Simulation summary

| formula | symmetry | theory | result | lab value |
|---|---|---|---|---|
| FeSe2O6 | P2_1/c | r2SCAN+U | Curie point T_c 57 K; mean-field ordering temperature 82 K; θ_CW 82 K; magnon bandwidth 23 meV; spin-wave exchange stiffness D 45 meV Å²; A_exch 0.54 pJ/m | - |
| Ca2NaCs3F9 | P-3m1 | DFT-r2SCAN | Curie point T_c 49 K; mean-field ordering temperature 67 K; θ_CW 67 K; magnon bandwidth 335 meV | - |
| FeF4 | P212121 | r2SCAN+U | Curie point T_c 81 K; mean-field ordering temperature 131 K; θ_CW 131 K; magnon bandwidth 34 meV; spin-wave exchange stiffness D 33 meV Å²; A_exch 0.86 pJ/m | - |
| Cu3CaGe4O12 | Im-3 | DFT-r2SCAN | Curie point T_c 11 K; mean-field ordering temperature 14 K; θ_CW 14 K; magnon bandwidth 11 meV; spin-wave exchange stiffness D 27 meV Å²; A_exch 0.17 pJ/m | Curie temperature = 11.9 K (give or take 0.6, by Kouvel–Fisher analysis of magnetisation, on a polycrystal), Curie-Weiss temperature = 14.2 K (by a Curie–Weiss fit, on a polycrystal) |